DFT results

1. tetragonal CsPb2Cl5: r2SCAN+rVV10 K0 21 GPa [observed: bulk modulus 13.1 GPa (tetragonal layered, single crystal, 300 K, high-pressure single-crystal X-ray diffraction)]
2. Ti2InC in P63/mmc, hexagonal: r²SCAN K0 138 GPa [observed: bulk modulus 148 GPa (MAX phase)]